Computed values

Formula & Space group & Case & Functional & Result & measured \\
\hline
orthorhombic NbRbSe3 & Cmc21, #36 & - & r2SCAN & lattice constant a 7.480 Å; lattice constant b 12.82 Å; lattice constant c 6.188 Å; density 4.649 g/cm³; mean distance to the nearest neighbour 2.685 Å; shortest distance from Se to its first shell of neighbours 2.413 Å & - \\
cristobalite-type germanium dioxide & P41212, #92 & under biaxial strain of +3% in the (110) plane & r2SCAN & lattice constant a 5.020 Å; lattice constant c 7.327 Å; density 3.768 g/cm³; mean distance to the nearest neighbour 1.745 Å; shortest distance from Ge to its first shell of neighbours 1.745 Å; longest distance from Ge to its first shell of neighbours 1.747 Å & unstrained GeO2 (rutile, P42/mnm): density 6.2777 g/cm³ (298 K, X-ray density); unstrained GeO2 (α-cristobalite type, P41212): a = 4.99, c = 7.06 Å \\
monoclinic GaCsSe2 & C2/c, #15 & point defect In_Ga, site fraction 1/8 & r2SCAN & lattice constant a 7.805 Å; lattice constant b 12.68 Å; lattice constant c 6.256 Å; mean distance from the doped site to its 4 nearest neighbours 2.584 Å; change in volume per atom 1.334 % & - \\
tetragonal RuW2Ta3 & P4/mmm, #123 & - & r2SCAN & lattice constant a 3.199 Å; lattice constant c 9.650 Å; density 17.01 g/cm³; mean distance to the nearest neighbour 2.771 Å; shortest distance between two atoms 2.766 Å & - \\
rhombohedral Ga2NP & R3m, #160 & - & r2SCAN & lattice constant a 3.524 Å; lattice constant c 34.77 Å; density 4.914 g/cm³; mean distance to the nearest neighbour 2.081 Å; shortest distance from P to its first shell of neighbours 2.247 Å; longest distance from P to its first shell of neighbours 2.343 Å & - \\
orthorhombic ordered Sc0.2Al0.8N & Immm, #71 & under biaxial strain of -2.4% in the (001) plane & r2SCAN & lattice constant a 2.842 Å; lattice constant b 4.099 Å; lattice constant c 14.74 Å; density 4.312 g/cm³; mean distance to the nearest neighbour 1.998 Å; shortest distance from Al to its first shell of neighbours 1.970 Å & - \\
monoclinic C6H8Cl2N2Pd & P2/c, #13 & under biaxial strain of -1% in the (010) plane & r2SCAN+rVV10 & lattice constant a 6.862 Å; lattice constant b 10.38 Å; lattice constant c 6.502 Å; density 2.280 g/cm³; mean distance to the nearest neighbour 1.273 Å; shortest distance from N to its first shell of neighbours 1.025 Å & C6H8Cl2N2Pd (P2/c): a = 7.073, b = 10.408, c = 6.702 Å (single crystal, 296 K, single-crystal X-ray diffraction, on the paper's own axes) \\
trigonal Pb2GeBr6 & P-31m, #162 & point defect Sb_Pb, site fraction 1/6 & r2SCAN+rVV10 & lattice constant a 7.443 Å; lattice constant c 6.225 Å; change in volume per atom -0.283 % & - \\
RaCr2Bi2 & I4/mmm & at 0.5 GPa & r2SCAN & lattice constant a 4.860 Å; lattice constant c 12.66 Å; density 8.307 g/cm³; mean distance to the nearest neighbour 3.033 Å; shortest distance from Ra to its first shell of neighbours 3.839 Å; longest distance from Ra to its first shell of neighbours 3.990 Å & - \\
cubic InPd2Gd & Fm-3m, #225 & - & PBEsol & lattice constant a 6.730 Å; density 10.57 g/cm³; mean distance to the nearest neighbour 2.914 Å; shortest distance between two atoms 2.914 Å & a = 6.756 Å (diffraction) \\
orthorhombic MnAlGe (manganese aluminum germanide) & Pmmn, #59 & spiral magnetic structure, 90° turn angle & PBEsol & lattice constant a 3.873 Å; lattice constant b 3.862 Å; lattice constant c 5.798 Å; density 5.919 g/cm³; mean distance to the nearest neighbour 2.504 Å & MnAlGe (tetragonal, P4/nmm): density 5.65 g/cm³ \\
rhombohedral LiInO2 (lithium indium oxide) & R-3m, #166 & - & r2SCAN & lattice constant a 3.179 Å; lattice constant c 14.93 Å; density 5.863 g/cm³; mean distance to the nearest neighbour 2.205 Å & - \\